Task: estimate the HSE06 hybrid DFT result for AlF3 (Im-3).
Answer: calculated energy band gap 10.41 eV
Experiment gives AlF3 (R-3c) a band gap of 11.0 eV (approximate value).

Task: estimate the Meep, on r²SCAN result for Ruddlesden-Popper Ba2RuO4.
Answer: TM transmittance of the wire-grid polarizer at 248 nm 66 %

Task: estimate the r2SCAN meta-GGA result for RaHfSi3O9 (P-6c2).
Answer: principal EFG component Vzz at the Si site 2.76 ×10²¹ V/m² and EFG asymmetry parameter η at the Si site 0.53

Q: What does r2SCAN meta-GGA give for ZrFeRhAl (F-43m)?
A: The average Zr Bader charge is 1.55 e, the average Fe Bader charge is -0.85 e, the average Rh Bader charge is -2.10 e and the average Al Bader charge is 1.40 e.

Q: What does r²SCAN+rVV10 give for Cs2Cd6S7 (P-421m)?
A: The heat of formation is -0.94 eV per atom.

Task: estimate the r2SCAN meta-GGA result for TiTaGeC (P63mc).
Answer: interband ε2 at 0.5 eV 37, interband ε2 at 0.75 eV 30, interband ε2 at 1 eV 33, interband ε2 at 1.25 eV 31, interband ε2 at 1.5 eV 20 and interband ε2 at 2 eV 16

Task: estimate the LAK result for rock-salt SrSe (Fm-3m).
Answer: atomic volume 31.6 Å^3/atom
Experiment gives SrSe (Fm-3m) a volume of 30.23 Å³/atom (diffraction).

Q: What does PET-OMat-S (machine-learned potential) give for Ge2Se3 (C2/c) (remark: doubtful: it relaxed to a cell whose proportions differ from the given one's by over 8%)?
A: The atomic volume is 26.8 Å^3/atom.

Q: What does PET-OMAD-S (machine-learned potential) give for Ti5C3P2 (R-3m)?
A: The atomic volume is 11.7 Å^3/atom.

Q: What does r2SCAN meta-GGA give for Er2Al (Pnma)?
A: The Er 5d electron count per atom (filled states) is 2.1, the occupied Er 5d band center relative to the Fermi level is -1.63 eV, the Al 3p electron count per atom (filled states) is 2.4 and the occupied Al 3p band center relative to the Fermi level is -1.89 eV.

Q: What does r2SCAN meta-GGA give for Co4RhAl5 (P4/mmm)?
A: The Co 3d electron count per atom (filled states) is 8.1, the occupied Co 3d band center relative to the Fermi level is -1.89 eV, the Rh 4d electron count per atom (filled states) is 8.5, the occupied Rh 4d band center relative to the Fermi level is -3.38 eV, the Al 3p electron count per atom (filled states) is 2.3 and the occupied Al 3p band center relative to the Fermi level is -4.37 eV.

Q: What does r2SCAN meta-GGA give for Li7N2H (R-3m)?
A: The in-plane (ab) hole effective mass is 1.1 mₑ.

Task: estimate the HSE06 hybrid DFT result for Cs2CeCo2O6 (R-3m).
Answer: max abs(m) in Co atomic spheres 2.78 Bohr magnetons and max abs(m) in O atomic spheres 0.26 Bohr magnetons

Task: estimate the r2SCAN meta-GGA result for Sr2CuAu4Al3 (P-4m2).
Answer: L* value 87, redness (a*) 0.00, b* value 7 and CIE 1976 a,b chroma 7

Task: estimate the r2SCAN meta-GGA result for Rb6PuO6 (R-3).
Answer: calculated direct band gap 0.97 eV

Q: What does r2SCAN meta-GGA give for ScTi5C6 (C2/m)?
A: The interband ε2 at 3 eV is 13 and the interband ε2 at 5 eV is 11.